{"compound": "Li(110) on VSi-ended V3Si(001) (A15 structure)", "method": "r²SCAN+rVV10", "ideal work of separation [J m-2]": 2.12, "work of adhesion (capped at twice the metal surface energy) [J m-2]": 1.10, "equilibrium wetting angle θeq [degrees]": 0, "equilibrium interface separation deq [angstrom]": 2.20}
{"compound": "Ni(100) on top of NbP(001)", "method": "r²SCAN+rVV10", "ideal work of separation [J m-2]": 4.97}
{"compound": "TlScTe2", "space_group": "R-3m, no. 166", "method": "r²SCAN+rVV10", "elastic shear modulus [GPa]": 23.8, "E-modulus [GPa]": 59.4, "ν": 0.25, "mass per unit volume [g/cm^3]": 6.73, "bulk modulus B [GPa]": 39.2, "Ranganathan–Ostoja-Starzewski anisotropy index": 1.1}
{"compound": "AgMnPO4(011) slab", "space_group": "P-1, no. 2", "system": "top layer 4 O, then Mn", "method": "r²SCAN+U", "surface energy σ [J m-2]": 0.61}
{"compound": "TiAg3Zn12", "space_group": "P4/mmm, no. 123", "method": "r2SCAN", "shortest Zn–Zn distance [angstrom]": 2.67, "shortest Ag–Zn bond length [angstrom]": 2.69, "shortest Ti–Zn bond length [angstrom]": 2.71}
{"compound": "GaAl2BN4", "space_group": "I-4, no. 82", "system": "pressure: 6 GPa", "method": "LDA", "average volume per atom [Å^3/atom]": 9.1}
{"compound": "ScMnFeC2", "space_group": "I-4m2, no. 119", "method": "r²SCAN + spin-orbit coupling", "magnetocrystalline anisotropy coefficient [MJ/m³]": 0.95, "magnetic anisotropy ΔE [meV per magnetic atom]": 0.15, "anisotropy field [T]": 3.9, "κ (magnetic hardness)": 1.78, "theoretical maximum energy product [kJ/m³]": 75, "spin magnetization μ₀M [T]": 0.61}
{"compound": "LiZr2N3", "space_group": "Cmcm, no. 63", "method": "HSE06", "calculated minimum direct band gap [eV]": 1.35, "calculated energy gap including spin-orbit interaction [eV]": 1.34, "mass per unit volume [g/cm^3]": 4.67, "energy relative to competing phases [meV per atom]": 110}
{"compound": "Ti3Al4C6(10-11) slab", "space_group": "R-3m, no. 166", "system": "top layer C, then Ti and Al", "method": "r2SCAN", "surface relaxation Δz of the outer C atoms (relative to the slab center, outward positive) [angstrom]": -0.56}
{"compound": "B4NP2As", "space_group": "Pmm2, no. 25", "method": "HSE06", "ΔHf [eV per atom]": -0.18}
{"compound": "BaAg2Hg2O4", "space_group": "P4/nbm, no. 125", "method": "HSE06", "calculated bandgap energy [eV]": 2.04}
{"compound": "LaMgAg2", "space_group": "Amm2", "method": "r2SCAN", "La 5d partial density of states at the Fermi level per eV per La atom": 1.75, "La 4f partial density of states at the Fermi level per eV per La atom": 0.15, "Ag 4d partial density of states at the Fermi level per eV per Ag atom": 0.064}
{"compound": "YCo4Al8", "space_group": "I4/mmm", "method": "r2SCAN", "wavelength at the reflectance minimum [nm]": 530, "R at the reflectance dip [%]": 45}
{"compound": "YAG (Y3Al5O12)", "method": "revPBE", "remark": "without LO-TO splitting", "maximum zone-center phonon frequency (no LO-TO splitting) [cm^-1]": 818, "experimental value": "highest zone-centre phonon 857 cm⁻¹ (garnet, powder, 300 K, Raman spectroscopy)"}
{"compound": "Rb3PbIn3O8", "space_group": "R-3m, no. 166", "method": "r2SCAN", "shortest In–O bond length [angstrom]": 2.21, "shortest Pb–O bond length [angstrom]": 2.21, "shortest Rb–O bond length [angstrom]": 2.87}
{"compound": "Ag4Zn8Al", "space_group": "Pmm2, no. 25", "method": "r2SCAN", "worst-axis resistivity scaling figure of merit ρ0 × λ [×10⁻¹⁶ Ω m²]": 18.3}
{"compound": "MnFe", "space_group": "C2/m", "method": "r2SCAN", "density of electronic states g(E) within roughly 0.2 eV on either side of the Fermi level [states/eV per atom]": 1.110, "average band velocity magnitude at EF [10⁵ m/s]": 3.225}
{"compound": "Nb2O3", "space_group": "C2/c", "system": "(001) surface, ending in Nb over 3 O", "method": "r2SCAN", "surface energy σ [J m-2]": 1.91}
{"compound": "EuCo2(AsO4)2", "space_group": "R-3, no. 148", "method": "HSE06", "calculated bandgap energy [eV]": 1.96}
{"compound": "CaAg2V4O12", "space_group": "P4/nbm", "method": "r2SCAN", "electric field gradient Vzz at Ag [×10²¹ V/m²]": 3.64, "asymmetry parameter of the electric field gradient at Ag": 0.16, "electric field gradient Vzz at Ca [×10²¹ V/m²]": 1.33, "asymmetry parameter of the electric field gradient at Ca": 0.00, "magnitude of the Ca quadrupole coupling constant [MHz]": 1.31, "highest nuclear quadrupole resonance frequency of calcium [MHz]": 0.281}
{"compound": "full-Heusler ScAu2Al", "method": "r2SCAN", "plasma energy ħω_p [eV]": 6.38, "RMS Fermi velocity [×10⁵ m/s]": 7.61, "resistivity–mean free path product (ρλ) [×10⁻¹⁶ Ω m²]": 10.3}
{"compound": "MgZn2Se3", "space_group": "P-3m1, no. 164", "method": "MACE-MPA-0 (machine-learned potential)", "VRH shear modulus G [GPa]": 35.62, "Hill-averaged Young's modulus [GPa]": 90.87, "elastic stiffness constant C11 [GPa]": 117.2, "elastic stiffness constant C12 [GPa]": 44.96, "elastic stiffness constant C13 [GPa]": 40.96, "elastic stiffness constant C33 [GPa]": 119.4}
{"compound": "La3Ni2PtZn3", "space_group": "P-62m, no. 189", "method": "r2SCAN", "C11 [GPa]": 106, "C12 [GPa]": 57.4, "C13 [GPa]": 68.0, "C33 [GPa]": 121, "C44 [GPa]": 36.2}
{"compound": "Fe3Co4Ge", "space_group": "P4/mmm", "method": "r2SCAN", "incompressibility [GPa]": 200}
{"compound": "MgHfZn4", "space_group": "P6/mmm", "method": "r2SCAN", "cell parameter a [angstrom]": 4.303, "length of lattice vector c [angstrom]": 6.190, "mass per unit volume [g/cm^3]": 7.769, "mean NN distance [angstrom]": 2.632}
{"compound": "LaYB12", "space_group": "P4/mmm", "method": "r2SCAN", "electronic density of states at the Fermi level N(EF) [per eV per atom]": 0.11}
{"compound": "ZnO(0001) covered by RhSi", "method": "r2SCAN", "interface energy per unit area [J m-2]": 1.04}
{"compound": "CeNI", "space_group": "P4/nmm, no. 129", "method": "r²SCAN+rVV10", "ΔHf [eV per atom]": -1.79}
{"compound": "Co2VTe6", "space_group": "C2/m, no. 12", "method": "r²SCAN+rVV10", "size of the spin moment per vanadium atom with spin-orbit interaction included [μ_B]": 1.44}
{"compound": "In5GaP4As2", "space_group": "P-4m2, no. 115", "system": "neutral V_In center (next to 4 As), 24-atom supercell, referenced to the pure elements", "method": "r2SCAN", "formation enthalpy [eV]": 3.94}
{"compound": "Mg3CuAu6", "space_group": "P21/m", "method": "r2SCAN", "DOS(EF) (with SOC) [per eV per atom]": 0.27}
{"compound": "ZnSe(100)/GaAs(100) junction, lattice match 2", "method": "r²SCAN+rVV10 with HSE06 band edges", "valence band offset Ev(ZnSe) − Ev(GaAs) [eV]": -0.61, "experimental value": "the interface of GaAs with ZnSe: valence band offset 0.95 eV (GaAs's edge is the higher)"}